[DFT-r2SCAN] Mo2BC (space group Cmcm): elastic constant C44 = 179 GPa, elastic constant C55 = 266 GPa, elastic constant C66 = 183 GPa
[DFT-r2SCAN] Th2Zn17-type Gd2Co17: ρ = 9.11 g/cc [expt.: density = 8.87 g/cm³ (Th2Zn17 type, single crystal)]
[DFT-r2SCAN] ZrTa2Ga4 (space group I4/mmm): absolute value of eQV_zz/h at the tantalum nucleus = 2038 MHz, max. NQR freq. (Ta) = 437 MHz, V_zz(Ga) = -8.19 ×10²¹ V/m², EFG asymmetry parameter η at the Ga site = 0.17, absolute value of eQV_zz/h at the gallium nucleus = 33.9 MHz, max. NQR freq. (Ga) = 17.0 MHz
[r2SCAN+rVV10] C14H6AgN7O3 (space group Cm): nearest-neighbour C–H distance = 1.08 Å, nearest-neighbour C–N distance = 1.15 Å, nearest-neighbour O–N distance = 1.25 Å, first-neighbor distance r(C–C) = 1.39 Å, nearest-neighbour Ag–N distance = 2.25 Å
[DFT-r2SCAN] Rb2ZnSnSe4 (space group Fddd): ρ = 4.14 g/cc, energy above the convex hull of competing phases = 23 meV atom⁻¹, atomization energy per atom = 3.04 eV per atom
[DFT-r2SCAN] CdAs2 (space group Pna21) (remark: doubtful): orientationally averaged effective hole mass (harmonic average) = 0.607 m0 [expt.: CdAs2 (I4122): hole mass = 0.346 m_e (in the basal plane, cyclotron resonance)]
[DFT-r2SCAN] Pd7Cu4Ag (space group C2/m): L* = 83, CIELAB a* = 1, b* = 6, C* (CIELAB color) = 6
[r2SCAN+rVV10] glassy lithium-tantalum-oxygen (20 at.% Li, 20 at.% Ta and 60 at.% O) (remark: a learned potential made the glass; this method failed its lab check; its conductivities tend to be low): κ_AF(300 K) = 0.723 W/m-K, thermal diffusivity (300 K) = 0.288 mm²/s
[r2SCAN+rVV10] FrY5S8 (space group C2/m): E_above_hull = 4 meV atom⁻¹, ρ = 4.04 g/cc, formation enthalpy with spin-orbit coupling = -2.339 eV per atom
[r2SCAN+DMFT at 600 K with a fixed double counting] TiNb2C3 (space group Immm): DMFT magnetic-ion character of the band-edge states (lesser of the two edge values, 0 if there is no gap or a broad band defines it) = 0.00 %
[DFT-HSE06] Y2Ru2Zn (space group Immm), +1.2% shear strain between [010] and [100]: computed energy band gap = 0.00 eV
[r2SCAN+rVV10] fcc Co(111)/ε-GaSe(0001) stack: shortest interatomic distance across the interface = 2.37 Å, interface dipole = 1.08 eV